DFT results

ZrFe<sub>2</sub>Zn<sub>20</sub> (space group #227)
functional: DFT (r2SCAN)
orbital-resolved DOS at E<sub>F</sub> for Zr 4d (eV⁻¹ per Zr atom): 0.67
orbital-resolved DOS at E<sub>F</sub> for Fe 3d (eV⁻¹ per Fe atom): 0.96
orbital-resolved DOS at E<sub>F</sub> for Zn 3d (eV⁻¹ per Zn atom): 0.007

Ru<sub>2</sub>Si/InGaP<sub>2</sub>(110)
functional: r2SCAN with HSE06 band edges
remark: this method failed a lab check: a barrier's change between two contacts on one III–V crystal; this method failed a lab check: a barrier's change between two nitrides or other such compounds on Si or Ge
Schottky barrier to the conduction band: 0.55 eV
Schottky barrier to the valence band: 1.18 eV

Pr<sub>3</sub>AlN (space group #221), (111) facet, terminated by half a plane of N, with Pr<sub>3</sub>Al beneath
functional: r2SCAN+rVV10
direction-averaged surface stress (tensile positive): 0.8 N/m

La<sub>2</sub>NiAu<sub>3</sub>Ge<sub>4</sub> (space group #115)
functional: DFT (r2SCAN)
La 5d orbital occupancy per atom: 2.1
occupied La 5d band center relative to the Fermi level: -2.69 eV
La 4f orbital occupancy per atom: 0.2
occupied La 4f band center relative to the Fermi level: -1.94 eV
Ni 3d orbital occupancy per atom: 8.9
occupied Ni 3d band center relative to the Fermi level: -1.48 eV

Ca<sub>3</sub>Ga<sub>2</sub>N<sub>4</sub> (space group #15)
functional: the study of doping limits (r2SCAN, against HSE06's band edges)
CBM energy minus n-type Fermi-level pinning energy: 0.76 eV
p-type dopability limit above the valence band edge: 0.36 eV
doping limit (lesser of n-type and p-type): 0.36 eV

rutile manganese difluoride (space group #136)
functional: r2SCAN+U
remark: without LO-TO splitting
maximum zone-center phonon frequency (no LO-TO splitting): 475 1/cm
measured: highest zone-centre phonon = 476 cm⁻¹ (polarized Raman scattering at room temperature)

Mn3Sb2O4Br4 (space group Cmce)
functional: r2SCAN+U+rVV10
Mn 3d orbital occupancy per atom: 5.2
VBM-referenced center of mass of the occupied Mn 3d partial DOS: -3.29 eV
Sb 5s orbital occupancy per atom: 1.6
VBM-referenced center of mass of the occupied Sb 5s partial DOS: -7.03 eV
Sb 5p orbital occupancy per atom: 1.5
VBM-referenced center of mass of the occupied Sb 5p partial DOS: -4.31 eV

Ta<sub>7</sub>Mo (space group #166)
functional: hybrid DFT (HSE06)
average DOS within approximately ±0.4 eV of the Fermi level: 0.896 states/eV per atom